formula	case	experimental value	theory	calculated optical band gap [eV]
willemite-type zinc germanate	on the r2SCAN structure	band gap 4.4 eV (powder, diffuse reflectance)	G0W0 and the Bethe-Salpeter equation, for the lowest exciton, which may be dark or indirect	4.50